Simulation summary

Within r2SCAN, Rb₂TeSeS₄ (P1) ([001] axis strained uniaxially by -2.4%) is found to have a volume per atom of 31 Å³/atom.
Mo₂BeMgN₄ (R3m) was studied in r2SCAN, where its volume per atom equals 9 Å³/atom.
Mo₃LaBa₃O₁₂ (P1̄) was studied in r2SCAN+U, where its volume per atom equals 14 Å³/atom.
HfK₂BrI₅ (I4mm) was studied in PBEsol, where its volume per atom equals 39 Å³/atom.
Within PET-OMat-S (machine-learned potential), chalcopyrite Ga₀.₅Al₀.₅N (biaxial ε∥ = -2.25%, (001) plane) is found to have a volume per atom of 11 Å³/atom.
AlGaBeTe₄ (I4̄) (biaxial ε∥ = +1.6%, (001) plane) was studied in HISS+SOC, where its volume per atom equals 29 Å³/atom.
Ti2Ag2NiCuZn2 (P-4m2) was studied in PET-OMat-S (machine-learned potential), where its volume per atom equals 15 Å³/atom.
Within HSE06, PtTa₅ (C2/m) (biaxial ε∥ = +0.75%, (100) plane) is found to have a volume per atom of 18 Å³/atom.
Within r2SCAN, Ga₂Ag₂Ca₃ (Pbcm) is found to have a volume per atom of 24 Å³/atom.
Ni₂AuLa₂ (Immm) was studied in r2SCAN, where its volume per atom equals 21 Å³/atom.
Within r2SCAN+U, YCrO4 (I4122) is found to have a volume per atom of 13 Å³/atom. In the lab, YCrO4 (I41/amd) shows a volume of 13.17 Å³/atom (diffraction).
bismuth phosphide (P2₁/m) (P = 0.5 GPa) was studied in BEEF-vdW, where its volume per atom equals 28 Å³/atom.